In the lab, MnO (Fm-3m) shows a volume of 10.97 Å³/atom (diffraction). tetragonal manganese monoxide in #119 was studied in DFT (r2SCAN), where its volume equals 12.8 Å³/atom.

tetragonal vanadia in #80 was studied in DFT (r2SCAN), where its net moment equals 0.00 μB/atom.

Within DFT-PBEsol, CSi2 in P3m1 is found to have a lowest optical phonon at the zone centre (negative if imaginary) of 117.2 cm⁻¹.

In experiments on AlSb (F-43m), the electronic permittivity is 10.24 (cubic) and the refractive index is 3.3 (at 2000 nm, 300 K, transmission and reflectance). aluminium antimonide was studied in DFT-PBEsol, where its mean electronic relative permittivity equals 11.91, its long-wavelength refractive index (mean over directions) equals 3.451 and its birefringence (extraordinary less ordinary index) equals 0.000.

Experimentally, CaSnO3 (Pm-3m) has a volume of 10.97 Å³/atom (diffraction). Within DFT-PBEsol, cubic perovskite calcium tin oxide is found to have a volume of 13.0 Å³/atom.

Within hybrid DFT (HSE06), orthorhombic sodium strontium orthoborate in #62 is found to have a net moment of 0.00 μB/atom.

hexagonal TaW3C4 in #187 was studied in DFT (r2SCAN), where its net moment equals 0.00 μB/atom.

α-germanium monotelluride in #160 (biaxially strained by -2% in the (0001) plane) was studied in PET-OMAD-S (machine-learned potential), where its energy relative to the unstrained cell equals 4.809 meV/atom and its mean in-plane stress, positive in tension equals -1.507 GPa.

monoclinic LaTbC4 in #12 was studied in DFT (r2SCAN), where its density equals 6.17 g/cm³, its energy above competing phases equals 31 meV/atom and its states at Fermi level equals 0.29 per eV per atom.

Within r2SCAN+U, orthorhombic NiTeO3·H2O in #40 is found to have a density of 4.39 g/cm³ and an energy above competing phases of 14 meV/atom.

Within DFT (r2SCAN), LiNiB in P21/c is found to have a density of 4.04 g/cm³, an energy above competing phases of -67 meV/atom, a cohesive energy of 4.50 eV/atom and a states at Fermi level of 0.26 per eV per atom.

Al2HfS4 in P-3m1 was studied in an optimally tuned hybrid (PBE-based, with a spin-orbit correction), where its theoretical excess of the least direct gap over the band gap, by the optimally tuned hybrid equals 0.68 eV.

tetragonal SrLaPd2H4 in #123 was studied in DFT (r2SCAN), where its energy of formation equals -0.61 eV/atom.

Within DFT-PBE, hexagonal Pd3Pt3Ga2Si in #189 is found to have a shear modulus of 41.3 GPa and a Young's modulus of 115 GPa.

Within DFT-PBEsol, tetragonal lanthanum carbide (biaxially strained by +2% in the (001) plane) is found to have a strain normal to the (001) plane of -0.258 %.

Within DFT-PBEsol, ZrTiW2N4 in I-4m2 (remark: without LO-TO splitting) is found to have a top optical phonon of 632 cm-1.

trigonal potassium hexafluoroplumbate(IV) in #159 was studied in DFT (r2SCAN), where its hydrostatic piezoelectric coefficient equals 31.2 pC/N, its largest piezoelectric shear coefficient equals 9.1 pC/N and its largest coupling of a shear thickness vibration equals 1.9 %.

monoclinic SbBrF2 in #14 was studied in r2SCAN+D4, where its theoretical band gap equals 3.67 eV.

orthorhombic lead orthostannate in #55 was studied in r2SCAN+rVV10, where its net moment equals 0.00 μB/atom.

As measured, CeCoSi3 (I4mm) has a band gap of 0 eV (BaNiSn3 type, a metal, no gap). CeCoSi3 in I4mm was studied in DFT (r2SCAN), where its theoretical band gap equals 0.00 eV.

alpha-W2C in P-3m1 was studied in DFT (r2SCAN), where its volume equals 12.5 Å³/atom.

As measured, unstrained LaH2 (Fm-3m) has a resistivity of 30 μΩ cm (295 K). Within DFT-PBEsol, fluorite-type LaH2 in Fm-3m (+3% biaxial strain in the (001) plane, other dimensions held) is found to have a phonon-limited resistivity at 300 K of 18.6 μΩ cm.

FePI in Pmn21 was studied in DFT (LDA), where its theoretical widest gap near the Fermi level equals 0.384 eV and its theoretical gap between filled and empty levels equals 0.384 eV.

Within MACE-MPA-0 (machine-learned potential), monoclinic HfNb2MoN4 in #10 (biaxially strained by +1% in the (001) plane) is found to have an energy relative to the unstrained cell of 3.584 meV/atom and a mean in-plane stress, positive in tension of 5.013 GPa.